Simulation summary

- LiMnI3 (space group C2/m): r2SCAN+U+rVV10 in-plane conduction-band effective mass 2.3 mₑ, electron DOS mass m_de 5.1 mₑ, effective conduction band density of states (300 K) 2.9e+20 cm^-3, gap to the next-higher conduction band in the same spin channel 0.02 eV, hole effective mass m_h* 2.0 mₑ, in-plane effective mass of holes 1.8 mₑ
- Sr2Au4SnGe3 (space group P-4m2): r2SCAN unscreened plasma frequency 4.98 eV, rms band velocity at the Fermi level 7.77 ×10⁵ m/s, electrical resistivity times electron MFP 15.9 ×10⁻¹⁶ Ω m², minimum plasma frequency 4.33 eV, largest principal value of ω_p 5.27 eV, resistivity scaling figure of merit ρλ for the best axis 14.0 ×10⁻¹⁶ Ω m²
- Na3RuH7 (space group P42/mnm): r2SCAN attenuation length at a wavelength of 30.4 nm from time-dependent DFT 40.6 nm, attenuation length at a wavelength of 58.4 nm from time-dependent DFT 23.6 nm, reflectance at a wavelength of 30.4 nm from time-dependent density functional theory 0.13 %, reflectance at a wavelength of 58.4 nm from time-dependent density functional theory 2.15 %
- B22P3SeS3 (space group P-3m1): HSE06 calculated band gap 3.8 eV
- Rb2Ca2SbBi (space group P4mm), uniaxial strain ε = -3% along [100]: HSE06 calculated band gap 1.8 eV
- GaAs(110) on an In6S7(100) substrate: r2SCAN+rVV10 with HSE06 band edges valence band offset E_v(GaAs) − E_v(In6S7) -0.26 eV, conduction band offset E_c(GaAs) − E_c(In6S7) 0.34 eV
- BN (space group F-43m), +2% uniaxial strain along [001], other dimensions held: PBEsol lowest zone-centre optic mode frequency (negative when imaginary) 1014 cm-1, average electronic part of the relative permittivity 4.654, polarization-averaged long-wavelength refractive index 2.157, Δn (n_e − n_o) 0.022 [experiment: unstrained BN (cubic, F-43m): refractive index = 2.12; unstrained BN (hexagonal layered (hBN), P63/mmc): size of the birefringence = 0.9 (single crystal, at 250 nm, optically negative, imaging spectroscopic ellipsometry); unstrained BN (zincblende, F-43m): electronic permittivity = 4.46 (300 K)]
- LaInBi2 (space group P4/mmm): HSE06 calculated band gap with SOC 0.00 eV
- Nb2Ni2Ir (space group P4/mbm): r2SCAN magnitude of the Ni quadrupole coupling constant 26.6 MHz, highest NQR transition frequency for Ni 13.6 MHz
- Ti2RuO7 (space group P21/c): r2SCAN+rVV10 crystallographic density D_x 4.91 g/cm³, energy relative to competing phases 63 meV per atom, E_coh per atom 5.99 eV/atom, electronic DOS g(E_F) 0.13 per eV per atom
- Pb7S5Se2 (space group R-3m): r2SCAN (remark: doubtful) m_e* 0.17 mₑ
- Ag2InGa (space group P4/mmm): SG4 calculated band gap 0.0 eV
- Al4Si3GeP4 (space group Cm): PBEsol ΔH_f -0.3 eV/atom
- Y2Co3NiP4 (space group P-4m2): r2SCAN elastic constant C11 272 GPa, elastic constant C12 92.9 GPa, elastic constant C13 110 GPa, elastic constant C33 296 GPa, elastic constant C44 105 GPa, elastic constant C66 69.6 GPa
- Ca4AcO(BO3)3 (space group Cm): HSE06 calculated smallest valence-to-conduction band separation at the same k-point 5.81 eV, calculated band gap with SOC 5.80 eV, calculated minimum vertical band gap in the presence of SOC 5.80 eV
- C15H12O2S (space group P-1): r2SCAN+rVV10 band gap pressure coefficient -76.4 meV/GPa, calculated change in band gap per unit volumetric strain 0.89 eV, calculated V(∂E_g^dir/∂V) 1.10 eV, inverse volume compressibility 11.7 GPa